Formula; Space group; System; lab value; Functional; Remark; Result
Cr₂F₅; C2/c; -; volume 12.87 Å³/atom (diffraction); r2SCAN+U; -; atomic volume 13 Å^3/atom
K₂Co(SeO₃)₂; C2/m; -; -; r2SCAN+U and HSE06; -; "ion-clamped dielectric constant 3.03; ε_ionic 5.34; refractive index (RI) 1.74; birefringence 0.204; optical reflectivity at photon energies below Eg 0.073; high-frequency polarizability α∞ 15.7 Å³ per formula unit"
ScTeSe₄; C2/m; (100) face, terminated by Se over Se and ScTe; -; r2SCAN+rVV10; -; E_surf 0.2 J m⁻²
KRa₂Cr₂F₁₁; I4/mmm; -; -; r2SCAN+U; -; "shortest Cr–F bond length 1.88 Å; shortest Ra–F bond length 2.84 Å; shortest K–F bond length 3.06 Å"
GdCuOS; P4/nmm; -; -; r2SCAN; -; ΔEf -2.2 eV atom⁻¹
Al₂VS₄; C2/m; -; -; r2SCAN; -; "E_above_hull 20 meV/atom; crystal binding energy relative to isolated atoms 4.63 eV atom⁻¹; mass per unit volume 3.21 g/cm^3"
Fr2PoBr2Cl4; I4/mmm; -; -; r2SCAN+rVV10; -; electron band mass 0.60 mₑ
ordered Ga₀.₅Al₀.₅Te; P6̄m2; at 300 K; -; r2SCAN+rVV10; -; "median speed of heat-carrying phonons along the highest-κ direction 1.5 km/s; median lifetime of the phonons responsible for heat conduction along the easiest heat-flow direction 44 ps"
P-6m2 WN(10-10) on P42/nmc ZrO2(001), fit 2; -; -; -; r2SCAN+rVV10; -; "shortest interatomic distance across the interface 2.78 Å; potential step due to the interface dipole -0.137 eV"
Ca₃SeS₂; Immm; -; -; r2SCAN; -; "ion-clamped dielectric constant 4.76; ε_ionic 6.33; refractive index (RI) 2.18; birefringence 0.002; optical reflectivity at photon energies below Eg 0.138; high-frequency polarizability α∞ 19.2 Å³ per formula unit"
C10H16O10Zn; P-1; -; -; r2SCAN with spin–orbit coupling; -; "spin-splitting energy ΔE (VB) 0.00 meV; valence-band linear Rashba/Dresselhaus spin-splitting coefficient 0.00 eV Å; spin splitting ΔCB 0.00 meV; CB spin-splitting coefficient α 0.00 eV Å"
cotunnite HfO₂; -; at 600 K; -; r2SCAN; -; "frequency ω at which the normalized cumulative κL reaches 50% 102 cm⁻¹; frequency ω at which the normalized cumulative κL reaches 90% 474 cm⁻¹"
Al₂CS; P4̄m2; -; -; r2SCAN; -; mass-specific isochoric heat capacity at 298 K 0.742 J/g·K
La₂Pd₂Pb; P4/mbm; Sn-on-Pb substitution, 1 in 6; -; GAM; doubtful: it includes the strain energy of another functional's geometry; ΔE_sub -0.5 eV
Cs₃Rb₃H₃BrCl₂; Cm; -; -; r2SCAN; -; static dielectric constant 7
BaSrMgSi₂O₇; P2₁; Si-site vacancy, site 2a at 0.44 0.47 0.6; -; r2SCAN with HSE06 band edges; -; "ε(-/2-) − Ev 3.49 eV; Ec − ε(-/2-) 2.80 eV; ε(2-/3-) − Ev 4.51 eV; Ec − ε(2-/3-) 1.79 eV; ε(3-/4-) − Ev 4.58 eV; Ec − ε(3-/4-) 1.72 eV"